Ca3MgGa (space group Pm-3m) by r²SCAN -> ε_2 at 0.5 eV excluding the intraband (Drude) term 60, ε_2 at 0.75 eV excluding the intraband (Drude) term 49, ε_2 at 1 eV excluding the intraband (Drude) term 30, ε_2 at 1.25 eV excluding the intraband (Drude) term 20, ε_2 at 1.5 eV excluding the intraband (Drude) term 16, ε_2 at 2 eV excluding the intraband (Drude) term 6.1
strontium hydride (space group Fm-3m) by LDA -> largest normal-mode wavenumber at the simulation cell's Brillouin-zone center 1019 cm-1
Co4CuGa5 (space group P4/mmm) by r²SCAN -> second-order elastic constant C11 228 GPa, second-order elastic constant C12 140 GPa, second-order elastic constant C13 138 GPa, second-order elastic constant C33 233 GPa, second-order elastic constant C44 103 GPa, second-order elastic constant C66 106 GPa
Rb3(B12H12)I (space group R-3m) by r²SCAN -> Froehlich coupling parameter of the electron polaron 4.42, electron-polaron binding energy E_b 61 meV, polaron-renormalized electron effective mass 1.3 mₑ, averaged LO-phonon energy E_LO 13 meV
PtN2 (space group Pa-3), +0.8% biaxial strain in the (001) plane by r²SCAN -> calculated minimum direct band gap 1.723 eV
PdCu5 (space group Amm2) by r²SCAN -> ε_2 at 3 eV excluding the intraband (Drude) term 8.6, ε_2 at 5 eV excluding the intraband (Drude) term 5.7
FeCo2Ga (space group Fm-3m), Ge incorporated on the Fe sublattice, 1/8 substitution by r2SCAN+rVV10 -> ΔE_sub 0.7 eV
Zn2Si2AsP3 (space group C2) by r²SCAN -> B/G ratio 1.57, longitudinal wave speed c_L 6.61 km s⁻¹, transverse acoustic velocity 3.88 km s⁻¹, v_m 4.30 km s⁻¹, Debye temperature (Θ_D) 476 K, theoretical minimum κ_L 1.1 W m⁻¹ K⁻¹
B2 MgAg by r2SCANh -> formation enthalpy -0.2 eV per atom; vs expt.: formation enthalpy -36.9 kJ/mol, or -0.1912 eV/atom (273 K, tin solution calorimetry)
Cs2Pa3OsO12 (space group R-3m) by r²SCAN -> DOS at the Fermi level 0.14 per eV per atom
V4AuC2Sb (space group P-6m2) by r²SCAN -> calculated density 8.73 g/cc
Rb2MgSiO4 (space group I-42m) by GGA-PBEsol (remark: doubtful) -> direction-averaged hole mass m_h (harmonic mean) 3.973 mₑ